{"formula": "MgTe", "case": "(110)-oriented film, film thickness ~12 Å", "xc": "HSE06@PBE", "computed lowest direct band-gap energy E_dir [eV]": 1.241}
{"formula": "Cu2O, doped with 10^17.1 cm⁻³ Na, grown at 900 °C with anion share 0.62", "xc": "Our DFT code (r2SCAN)", "acceptor energy level [eV]": 0.145, "log10 of the compensating charge density in e/cm³": 16.23}
{"formula": "BaCu", "sg": "R-3m", "xc": "r2SCAN", "volumetric mass density [g/cm^3]": 4.65, "E_coh [eV atom⁻¹]": 3.01, "electronic DOS g(E_F) [per eV per atom]": 0.53}
{"formula": "ordered SnPtS1.5Se2.5", "sg": "Pm", "case": "two-dimensional crystal, 1L", "xc": "HSE06@PBE", "remark": "doubtful", "surface ionisation energy [eV]": 6.38}
{"formula": "RaFeO3", "sg": "C2/m", "xc": "r2SCAN+U", "highest magnetic moment on any atom [μ_B]": 1.82, "saturation magnetisation μ_0M_s [T]": 0.00, "ferromagnetic stabilization energy relative to the lowest competing magnetic order [meV per magnetic atom]": -29}
{"formula": "AlBN2", "sg": "R3m", "case": "+1.5% biaxial strain in the (0001) plane", "xc": "LDA", "hole effective mass (harmonic mean over directions) [m0]": 0.845, "energy difference ΔE with respect to the unstrained lattice [meV/atom]": 6.580, "avg. in-plane stress (+ = tension) [GPa]": 8.785}
{"formula": "CrOBr", "sg": "Pmmn", "xc": "r2SCAN", "remark": "the magnetic order is undecided", "net magnetization [μ_B/atom]": 1.00}
{"formula": "Co3O2(BO3)", "sg": "P2/m", "xc": "r2SCAN+U", "E_f [eV atom⁻¹]": -1.66}
{"formula": "CsCuHfTe3", "sg": "Cmcm", "xc": "r2SCAN+rVV10", "volumetric mass density [g/cm^3]": 6.64, "E_coh [eV atom⁻¹]": 4.11}
{"formula": "HfNbC2", "sg": "P-3m1", "case": "on the lattice of TaNbC2", "xc": "PBEsol", "nearest-neighbor distance averaged over all atoms [Å]": 2.253, "⟨d_NN⟩ (Hf site, 6-fold coordination) [Å]": 2.291}
{"formula": "MnNiAsP", "sg": "P3m1", "xc": "r2SCAN", "cell volume per atom [Å³/atom]": 14.1}
{"formula": "WSSe", "sg": "C2/m", "case": "two-dimensional crystal, 2L", "xc": "PBE+D3(BJ)", "cleaving energy [J/m2]": 0.59}
{"formula": "U2OsC2", "sg": "I4/mmm", "xc": "PBEsol, fully quasi-harmonic", "mean linear thermal expansion coefficient at room temperature (full QHA, PBEsol) [10⁻⁶/K]": 5.8}
{"formula": "crystal of CdTe grown at anion share 1 and a temperature of 1000 °C, with lithium doping of 10^20.7 per cm³", "xc": "VASP (PBEsol)", "log10 p (cm^-3)": 20.06, "log10 of the compensating charge density in e/cm³": 19.98, "log₁₀ solid solubility (cm⁻³)": 21.42, "supersaturation Δμ [eV]": -0.121}
{"formula": "Li3BiS3", "sg": "R3c", "xc": "r2SCAN", "rigidity modulus [GPa]": 20, "Young's modulus [GPa]": 49}
{"formula": "K2CuIO6", "sg": "R3", "xc": "r2SCAN", "E_f [eV atom⁻¹]": -0.95}
{"formula": "Ti", "sg": "Fm-3m", "case": "+0.8% biaxial strain in the (111) plane", "xc": "r2SCAN", "ρ_0λ within the basal plane [10⁻¹⁶ Ω m²]": 5.998, "(ρλ)_c [10⁻¹⁶ Ω m²]": 6.134, "energy difference ΔE with respect to the unstrained lattice [meV/atom]": 1.600, "avg. in-plane stress (+ = tension) [GPa]": 1.760}
{"formula": "ThSnSe", "sg": "I4/mmm", "xc": "PBEsol", "E_f [eV atom⁻¹]": -1.26}
{"formula": "body-centered cubic K", "xc": "PBE+D3(BJ)", "near-Fermi-level density of states (DOS, window half-width ≈ 0.2 eV) [states/eV per atom]": 0.725, "mean Fermi speed [10⁵ m/s]": 8.383, "Drude ħω_p (rms average over x, y and z) [eV]": 4.283, "(ρλ)_avg over directions [10⁻¹⁶ Ω m²]": 21.30, "measured": "plasma energy = 3.72 eV (bcc, optical)"}
{"formula": "RbNbB2O6", "sg": "Pmn21", "xc": "r2SCAN", "E_f [eV atom⁻¹]": -2.70}
{"formula": "Ca2SnS4", "sg": "Cmmm", "xc": "r2SCAN+rVV10", "volumetric mass density [g/cm^3]": 3.12, "E_hull (compound itself excluded from the hull) [meV/atom]": 31, "E_coh [eV atom⁻¹]": 4.50, "measured": "Ca2SnS4 (orthorhombic, Pnma): density = 2.9256 g/cm³ (calculated from X-ray cell)"}
{"formula": "BeSiB2O6", "sg": "P1", "xc": "HSE06", "computed min. direct gap [eV]": 8.12, "volumetric mass density [g/cm^3]": 2.78}
{"formula": "ordered PdSbTe0.25Se0.75", "sg": "R3", "xc": "PET-MAD-S 1.6 (machine-learned potential)", "E_f [eV atom⁻¹]": -0.41}
{"formula": "HfTaC2", "sg": "P4/mmm", "case": "superlattice with 1/1 periodicity", "xc": "PBEsol", "near-Fermi-level density of states (DOS, window half-width ≈ 0.4 eV) [states/eV per atom]": 0.262, "Voigt–Reuss–Hill shear modulus [GPa]": 222.9, "E_VRH [GPa]": 534.8, "Drude ħω_p (rms average over x, y and z) [eV]": 6.582, "ħω_p,ab [eV]": 6.436, "intraband plasma frequency ω_p (E ∥ c) [eV]": 6.865, "measured": "HfTaC2 (alloy, Fm-3m): Young's modulus = 523.8 GPa"}